Formula  Symmetry  Case  measured  Theory  Remark  Result
ZrTiAs  I4/mmm, No. 139  -  -  PBEsol+DMFT at 600 K with a fixed double counting  -  minimum of the magnetic-ion character at the VBM and at the CBM (DMFT, 0 if gapless or if the gap is set by a wide band) 0.0 %
(H3O)Br·H2O  Pmc21  -  HBr(H2O)2 (solid, P21/c): density 2.11 g/cm³ (258 K)  r2SCAN+rVV10  -  ρ 2.22 g/cm3; energy above the convex hull of competing phases 15 meV/atom; crystal binding energy relative to isolated atoms 3.27 eV/atom
YAl$_2$  P6$_3$/mmc, No. 194  -  -  DFT (r2SCAN)  -  total magnetic moment per atom 0.0 Bohr magnetons per atom
LaCuAs$_2$  P4/nmm, No. 129  -  -  DFT (PBEsol)  -  average volume per atom 20 Å^3/atom
GaAlN2  R3m  -  -  PBEsol+SOC  -  m$_e$* 0.22 m₀
GeF$_3$  P2$_1$/c, No. 14  -  -  DFT (r2SCAN)  -  formation energy per atom -2.4 eV/atom
rock-salt SrS  Fm-3m  +1.2% uniaxial strain along [111]  -  DFT (PBEsol)  -  m$_e$* 0.40 m₀
KCuF$_4$  I4/mcm, No. 140  -  -  DFT (r2SCAN)  -  ρ 3.60 g/cm3; crystal binding energy relative to isolated atoms 3.57 eV/atom
NaMnF4  I-42m  -  -  r2SCAN+U+rVV10  -  ρ 3.54 g/cm3; energy above the convex hull of competing phases 26 meV/atom
Na$_3$BN$_2$  P2$_1$/c, No. 14  neutral B$_{\mathrm{i}}$, 24 atoms per supercell  -  DFT (LDA)  -  net spin magnetisation per cell 1 μ_B; highest spin moment of any atom 0.410 μ_B
NbMoN$_2$  P$\bar{6}$m2, No. 187  +2% equibiaxial strain in (0001)  -  DFT (PBE)  -  computed bandgap energy 0.0 eV
Na$_3$SbO$_4$  P2/c, No. 13  -  -  hybrid DFT (HSE06)  -  computed bandgap energy 4.2 eV
Rb2Ca2TeO6  C2/m  -  -  r2SCAN's bands fitted to HSE06's (with spin-orbit coupling)  -  bandgap of the input band structure (HSE06 with SOC) 4.39 eV
loellingite FeAs$_2$  -  uniaxial strain ε = -3% along [100]  unstrained FeAs2 (Pnnm): volume 15.19 Å³/atom (diffraction)  DFT (r2SCAN)  -  average volume per atom 15 Å^3/atom
ordered In$_{0.5}$Ga$_{0.5}$O  -  2D sheet, bilayer, one layer rotated by 180°, O directly above O  -  PBE+D3(BJ)  doubtful: the smearing may have much effect on the result  CBM depth below vacuum 7.2 eV
NbBe  Cmcm, No. 63  -  -  DFT (r2SCAN)  -  total magnetic moment per atom 0.0 Bohr magnetons per atom
beta-SeO2  Pmc21  -  -  r2SCAN+rVV10  -  total magnetic moment per atom 0.0 Bohr magnetons per atom
chalcopyrite ZnSnAs$_2$  -  -  Young's modulus 97.7 GPa  DFT (PBEsol)  -  isotropic shear modulus μ (Hill approximation) 31.98 GPa; E$_{VRH}$ 81.64 GPa; elastic stiffness c11 88.37 GPa; elastic stiffness c12 47.22 GPa; elastic stiffness c13 46.55 GPa; elastic stiffness c33 90.60 GPa
Y$_3$Co$_8$  Im$\bar{3}$m, No. 229  -  -  DFT (r2SCAN)  -  ρ 7.26 g/cm3; energy above the convex hull of competing phases -41 meV/atom; crystal binding energy relative to isolated atoms 4.70 eV/atom; Fermi-level density of states 0.51 per eV per atom
PaSnSb  P4/nmm  -  -  r2SCAN+rVV10  -  bulk modulus B$_0$ 91 GPa
Al2GaP2As  I-4m2  -  -  GFN1-xTB (tight binding)  -  lowest optical phonon frequency at Γ (imaginary shown as negative) 78.40 cm-1
(110) Sc$_2$YN$_3$ surface  I4/mmm, No. 139  slab thickness = 4.6 Å  -  DFT (PBE)  -  VBM depth below vacuum 2.7 eV
RbF3  Ibam  -  -  r2SCAN+rVV10  -  formation energy per atom -1.6 eV/atom
ordered In$_{0.5}$Ga$_{0.5}$N  R$\bar{3}$m, No. 166  ε = +3% along [0001], all other strain components zero  In0.5Ga0.5N (alloy, wurtzite, P63mc): band gap 1.75 eV (film, 295 K, optical absorption)  revPBE  -  computed bandgap energy 0.5 eV